ordered In$_{0.5}$Al$_{0.5}$S(100) slab in I4/mcm, 3.9 Å slab / LDA / surface EA 5.04 eV
Ba2TiSi2O8 in P4bm, (100) surface, ending in O over Ba, from the bulk band edges / HSE / surface EA 1.50 eV
Co$_{3}$Cr$_{4}$P$_{6}$O$_{24}$(001) slab in P$\bar{1}$, O termination above Cr, O and P, from the bulk band edges / r2SCAN+U / surface EA 3.95 eV
ordered Cd$_{0.2}$Zn$_{0.8}$Te$_{0.8}$Se$_{0.2}$(152) slab in Imm2, CdSe termination above Zn$_{4}$Te$_{4}$, from the bulk band edges / r2SCAN+rVV10 / surface EA 3.89 eV
alpha-CsCl(110) slab in Pm$\bar{3}$m, CsCl termination above CsCl, from the bulk band edges / r2SCAN+rVV10 / surface EA 0.25 eV
BiSbSeTe$_{2}$ in R$\bar{3}$m, nanosheet, 3L / rVV10 (remark: doubtful) / surface EA 4.81 eV
MgCdTe2 in P3m1, (11-20) surface, ending in MgCdTe2 over MgCdTe2, from the bulk band edges / HSE / surface EA 3.73 eV
orthorhombic BaSi2 in Pnma, (100) surface, ending in Ba over Si, Ba and 3 Si, from the bulk band edges / r²SCAN / surface EA 2.41 eV; vs experimental value: BaSi2 (Pnma): surface electron affinity = 3.2 eV (film)
Ga$_{2}$SeS$_{2}$(110) slab in I4$_{1}$md, Ga termination above half a layer of S and Se, from the bulk band edges / HSE / surface EA 2.95 eV
ordered CdSn$_{0.5}$Si$_{0.5}$P$_{2}$(100) slab in I$\bar{4}$, 14.4 Å slab / r²SCAN / surface EA 3.95 eV
SnPb$_{4}$Se$_{2}$Te$_{3}$(010) slab in Cm, 4.4 Å slab / r2SCAN+rVV10 / surface EA 3.44 eV
Sb$_{3}$AsTe$_{6}$(10$\bar{2}$) slab in P2$_{1}$/m, Te termination above Te and Te, from the bulk band edges / r2SCAN+rVV10 / surface EA 4.51 eV
Sn$_{2}$TeSe$_{6}$(40$\bar{1}$) slab in C2/m, Se termination above Te, from the bulk band edges / r2SCAN+rVV10 / surface EA 5.22 eV
Rb4CdBr6 in R-3c, (01-12) surface, ending in half a plane of Rb over Br, from the bulk band edges / HSE / surface EA 0.78 eV
ilmenite SnMgO$_{3}$(10$\bar{1}$4) slab, half a layer of O termination above 2 O and MgSn, from the bulk band edges / r²SCAN / surface EA 4.41 eV
vacancy-ordered layered perovskite Bi$_{2}$Cs$_{3}$Br$_{9}$(10$\bar{1}$0) slab, 2 Br termination above CsBiBr, 2 Br and CsBiBr, from the bulk band edges / HSE / surface EA 3.40 eV